| Compound | Space group | measured | Theory | Isotropic shear modulus [GPa] | Isotropic Young's modulus [GPa] | Isotropic Poisson's ratio | Elastic constant C11 [GPa] | Elastic constant C12 [GPa] | Elastic constant C13 [GPa] |
|---|---|---|---|---|---|---|---|---|---|
| cubic Mg2Ge | - | shear modulus 46.8 GPa (Voigt average from measured stiffnesses), C11 117.9 GPa, C12 23 GPa | B3LYP | 46.6 | 108 | 0.155 | 117 | 19.3 | 19.3 |
| hcp Co | - | shear modulus 76.5 GPa, Young's modulus 202.7 GPa (single crystal, Voigt-Reuss average of measured single-crystal constants), Poisson's ratio 0.32 (α (hexagonal)), C11 307 GPa (hcp, 298 K), C12 165 GPa (hcp, single crystal, 298 K, adiabatic), C13 102.7 GPa (hexagonal, single crystal, adiabatic) | RPBE | 95.7 | 247 | 0.289 | 329 | 157 | 102 |
| Ti5Si3 | P6_3/mcm, hexagonal | shear modulus 96 GPa (single crystal, Hill average of elastic constants measured by resonance), Young's modulus 235 GPa (polycrystal, nanoindentation at 50 mN), Poisson's ratio 0.22 (hexagonal D88 (Mn5Si3 type), single crystal, derived from measured single-crystal elastic constants), C11 285 GPa (hexagonal Ti5Si3, 298 K), C12 106 GPa (single crystal, rectangular parallelepiped resonance), C13 53 GPa | r2SCAN+rVV10 | 104 | 254 | 0.219 | 306 | 119 | 55.7 |
| CsMnBr3 | P63/mmc | - | r2SCAN meta-GGA | 6.89 | 17.9 | 0.301 | 27.3 | 9.2 | 5.5 |
| body-centered cubic K | - | shear modulus 1.3 GPa (bcc), Young's modulus 3.53 GPa (bcc, 90 K), Poisson's ratio 0.35 (bcc, 298 K, annealed), C11 3.7 GPa (300 K), C12 3.14 GPa (A2, single crystal, 298 K, adiabatic) | DFT (PBE) | 1.24 | 3.33 | 0.346 | 4.1 | 3.4 | 3.4 |
| perovskite NaMnF3 | - | - | revPBE+D3 | 25.4 | 66.5 | 0.308 | 106 | 39.0 | 46.3 |
| alpha-Sc | - | shear modulus 29.1 GPa (CRC handbook value), Young's modulus 75.5 GPa (hcp, polycrystal, 296 K), Poisson's ratio 0.269, C11 99.3 GPa (295 K, measured values compiled by Hearmon), C12 44.8 GPa (single crystal, 300 K), C13 29.4 GPa (295 K, measured values compiled by Hearmon) | r2SCAN+rVV10 | 37.7 | 93.1 | 0.233 | 111 | 44.3 | 21.6 |
| alpha-Mg3Bi2 | - | shear modulus 13.4 GPa (resonant ultrasound spectroscopy), Young's modulus 36 GPa (by resonant ultrasound spectroscopy) | LAK | 13.9 | 36.8 | 0.326 | 61.9 | 29.5 | 16.1 |